Calculated properties

[r2SCAN with spin–orbit coupling] AgCuGa2Se4 in I-4 (remark: The undoped crystal's own electrons and holes change the coefficient by 10 μV/K or more up to 10¹⁸ per cm³ at 600 K and up to 10¹⁹ at 900 K, and the second set's often at heavier doping and lower temperature too. Those values, of which some even have their sign reversed, hang on the gap, and on giving electrons and holes the same relaxation time. r2SCAN usually makes a gap too narrow. HSE06 gives these bands a gap of 1.28 eV): undoped Seebeck coefficient with scattering by density of states (300 K) = -913 μV/K, undoped Seebeck coefficient with scattering by density of states (600 K) = -441 μV/K, undoped Seebeck coefficient with scattering by density of states (900 K) = -276 μV/K
[r2SCAN] Si1−xGex (x = 0.755) in Fd-3m, chemically disordered alloy: mixing energy = 7.5 meV/atom, interaction parameter = 0.040 eV per shared site, density = 4.64 g/cm³, volume above Vegard's law = -0.3 %
[r2SCAN] VFe4Rh in Cmmm: calculated band gap = 0.00 eV
[r2SCAN] Mg5TeSe4 in Immm: calculated band gap = 1.52 eV
[r2SCAN+rVV10] C28H26Si2 in P-1: volume = 10.3 Å³/atom; vs measured: volume 11.02 Å³/atom (296 K, diffraction)
[r2SCAN+rVV10] La6P2NSe3 in C2/m: wavelength (dip in reflectance) = 730 nm, reflectance (dip in reflectance) = 5 %
[r2SCAN] Ge2MoO7 in I212121: energy of formation = -1.82 eV/atom
[r2SCAN-L] ZrAl2Si2 in P-3m1: volume = 18.0 Å³/atom